Zn2Sn3O8 in C2/m, holes by HSE06 + spin-orbit coupling => S at carrier concentration 1e+18 cm⁻³ and T = 300 K 737 μV/K, S at carrier concentration 1e+19 cm⁻³ and T = 300 K 538 μV/K, S at carrier concentration 1e+20 cm⁻³ and T = 300 K 342 μV/K, S at carrier concentration 1e+21 cm⁻³ and T = 300 K 160 μV/K
holmium vanadium boride (HoVB4) in No. 55, (110) facet by r2SCAN meta-GGA => surface energy γ 2.9 J/m²
(0001)-oriented Ba2NiO12Te3 surface in No. 166 by r²SCAN+U => surface IP 4.7 eV
scandium aluminum oxide (ScAlO3) in No. 11, biaxially strained by -1.5% in the (100) plane by rigid-ion Morse (force field) => V/N 11 Å³/atom; vs expt.: unstrained ScAlO3 (Pnma): volume = 9.30 Å³/atom (293 K, diffraction)